Compound  Symmetry  System  Theory  Remark  Result  experimental value
brownmillerite-type Sr2Fe2O5  Ima2, no. 46  -  r2SCAN+U  -  volume 13.6 Å³/atom  volume 13.57 Å³/atom (diffraction)
Ca2Au2In3Ga  Cm  -  r2SCAN meta-GGA  -  states at the Fermi level per eV per atom of its element (Ca 3d) 0.28; states at the Fermi level per eV per atom of its element (Au 5d) 0.052; states at the Fermi level per eV per atom of its element (In 5s) 0.045; states at the Fermi level per eV per atom of its element (In 5p) 0.27; states at the Fermi level per eV per atom of its element (Ga 4s) 0.048; states at the Fermi level per eV per atom of its element (Ga 4p) 0.26  -
Mg2Ni3Rh  P63/mmc  -  r2SCAN meta-GGA  -  magnetisation 0.22 T; spin polarisation at Fermi level -39 %  -
Ca3Ge2P4  P21/c, no. 14  n-type carriers  r2SCAN+SOC  The undoped crystal's own electrons and holes change the coefficient by 10 μV/K or more up to 10¹⁸ per cm³ at 900 K, and the second set's often at heavier doping and lower temperature too. Those values hang on the gap, and on giving electrons and holes the same relaxation time. r2SCAN usually makes a gap too narrow. HSE06 gives these bands a gap of 1.37 eV  Seebeck coefficient at 600 K (doping 1e+18 per cm³) -619 μV/K; Seebeck coefficient at 600 K (doping 1e+19 per cm³) -421 μV/K; Seebeck coefficient at 600 K (doping 1e+20 per cm³) -231 μV/K; Seebeck coefficient at 600 K (doping 1e+21 per cm³) -70 μV/K  -
(NH4)4Rh(NO3)Cl6  R32, no. 155  -  r2SCAN+rVV10 shifted to the HSE06 gap  -  refractive index at 589 nm (across c) 1.85; refractive index at 589 nm (along c) 1.79  -
uranyl oxide  P212121, no. 19  shear strain of +1.8% between the [100] and [010] directions  DFT (PBEsol)  -  static dielectric constant 27.4  -
CaAgIn3  P21/m  -  r2SCAN meta-GGA  -  permittivity at 633 nm (ε1) -12; permittivity at 633 nm (ε2) 28  -
Mg6Sn2Ge  Immm, no. 71  -  r2SCAN meta-GGA  without LO-TO splitting  highest zone-center phonon frequency 278 cm-1  -
CdZr4(PO4)6  R-3, no. 148  n-type carriers  r2SCAN+SOC  The electrons are so heavy that they may hop rather than move in bands, which the calculation assumes  Seebeck coefficient at 600 K (doping 1e+18 per cm³) -726 μV/K; Seebeck coefficient at 600 K (doping 1e+19 per cm³) -528 μV/K; Seebeck coefficient at 600 K (doping 1e+20 per cm³) -328 μV/K; Seebeck coefficient at 600 K (doping 1e+21 per cm³) -111 μV/K  -
YPd2Bi  Pmmn  -  r2SCAN meta-GGA  -  permittivity at 633 nm (ε1) -4.5; permittivity at 633 nm (ε2) 18  -
cubic SiC2N4(100) on tetragonal InGaP2(100) [zincblende (110)], fit 2  -  -  r2SCAN+rVV10 with HSE06 band edges  -  valence offset (film less substrate) -1.40 eV; conduction offset (film less substrate) 2.38 eV  -
Cs2NaTiF6  C2/m  -  r2SCAN+U  -  mean Bader basin volume (Cs) 32.3 Å³; mean Bader basin volume (Na) 8.2 Å³; mean Bader basin volume (Ti) 7.9 Å³; mean Bader basin volume (F) 15.3 Å³  -
LiCa2PuO6  P21/c, no. 14  -  r2SCAN meta-GGA  -  computed band gap 1.94 eV  -
ordered Ta0.75Nb0.25C  Cmmm, no. 65  -  r2SCAN meta-GGA  -  states at the Fermi level per eV per atom of its element (Ta 5d) 0.40; states at the Fermi level per eV per atom of its element (Nb 4d) 0.58; states at the Fermi level per eV per atom of its element (C 2p) 0.14  -
YMg3Pd2  P6/mmm, no. 191  -  r2SCAN meta-GGA  -  width of hyperbolic range 0.00 eV; mean interband ε2 from 800 to 2500 nm 36  -
hexagonal lithium iodate  -  -  r2SCAN+SOC  -  valence spin splitting 22 meV; conduction spin splitting 460 meV; conduction spin splitting coefficient α 1.7 eV Å  -
bismuth trioxide  P23, no. 195  -  r2SCAN meta-GGA  -  net magnetic moment 0.00 μB/atom  -
stannite-type CuZn2InSe4  -  n-type carriers  r2SCAN+SOC  The undoped crystal's own electrons and holes change the coefficient by 10 μV/K or more up to 10¹⁸ per cm³ at 900 K, and the second set's often at heavier doping and lower temperature too. Those values hang on the gap, and on giving electrons and holes the same relaxation time. r2SCAN usually makes a gap too narrow. HSE06 gives these bands a gap of 1.37 eV  Seebeck coefficient at 900 K (doping 1e+18 per cm³) -304 μV/K; Seebeck coefficient at 900 K (doping 1e+19 per cm³) -168 μV/K  -
In3SnO6  Ibca, no. 73  -  r2SCAN meta-GGA  -  volume 13.4 Å³/atom  -
rhombohedral bismuth telluride (0001) with a wurtz-stannite Cu2MgSiSe4(010) overlayer  -  -  r2SCAN+rVV10  -  work of separation 0.245 J/m²; shortest distance across 3.58 Å; interface dipole -0.0261 eV  -
La6MgTe8  Fm-3m, no. 225  -  r2SCAN+rVV10  -  permittivity at 633 nm (ε1) 3.8; permittivity at 633 nm (ε2) 2.7  -
Ba2TiSnO6  Fm-3m, no. 225  N(O) center, Δμ at the growth limit of lowest defect ΔH_f  r2SCAN with HSE06 band edges  -  formation energy with Fermi level at valence band top (charge +1) 1.58 eV; formation energy with Fermi level at valence band top (charge 0) 2.95 eV; formation energy with Fermi level at valence band top (charge -1) 4.76 eV  -
RbMoCl6  C2/c, no. 15  -  r2SCAN+U+rVV10  -  computed band gap 0.78 eV  -
CsIn3  I-4m2, no. 119  -  r2SCAN meta-GGA  -  largest longitudinal e 0.10 C/m²; largest longitudinal d 3.5 pC/N; largest shear d 11.2 pC/N; size of hydrostatic d 0.0 pC/N; largest longitudinal g 9.8 mV m/N; largest thickness coupling k2 0.1 %  -